Computed values

compound  symmetry  system  functional  atomic volume [A^3/atom]  observed
MgScCuZn  F-43m, #216  -  DFT-PBEsol  16.4  -
TaNb5W6  Immm  -  DFT-r2SCAN  16.8  -
TiRhIr6  Fm-3m, #225  -  DFT-r2SCAN  14.2  -
LiFe2Br8  P-1, #2  -  r2SCAN+U+rVV10  30.2  -
NiIn3  Pnma, #62  -  DFT-r2SCAN  20.0  -
ordered ZnSe0.5Te0.5  Pmc2_1, #26  -  DFT-PBEsol  25.0  -
NaPtPS4  I4/mcm, #140  at 0.5 GPa  PET-OMAD-S+D3(BJ) (machine-learned potential)  20.6  -
Ti4CuNi7Al4  P-43m, #215  -  DFT-r2SCAN  12.6  -
ZrPt5Cu2  I4/mmm, #139  -  OFR2  14.7  -
PbGe4C  I-4m2  at 3 GPa  DFT-HSE06  20.5  -
Zn3STe2  C222  -2.25% biaxial strain in the (001) plane  MACE-MPA-0 (machine-learned potential)  23.1  -
TaTiCo2  Pmmm, #47  Pmmm-type ordering  SevenNet-0 (machine-learned potential)  13.9  -
RhPuF6  R-3, #148  -  DFT-r2SCAN  15.1  -
HfGe2  Cmcm, #63  -0.75% biaxial strain parallel to (001)  r2SCAN+D3(BJ)-ATM  17.4  unstrained HfGe2 (Cmcm): volume = 18.03 Å³/atom (diffraction)
TiCu3Zn  Cmcm, #63  -  r2SCAN+rVV10  12.6  -
ZrRu3Al2  P4/mmm  -  DFT-r2SCAN  14.7  -
NbSi2C3  I-4m2  -  PET-OMAD-S (machine-learned potential)  11.6  -
UW2Se6  Cm, #8  -  HSE06+D3  21.0  -
KAu3Sn3  Pmmn, #59  -  DFT-r2SCAN  24.3  volume = 23.64 Å³/atom (293 K, diffraction)
CaRhAlSi2  I-4m2, #119  -  LAK  17.2  -
WPt3S8  P-3m1, #164  -  rVV10  19.4  -
Cd5SSe3Te  I4mm  -  DFT-r2SCAN  23.8  -
Ti6IrBi2  P-62m, #189  -  DFT-r2SCAN  19.0  -
MgSiN2  R-3m  -  DFT-r2SCAN  8.4  -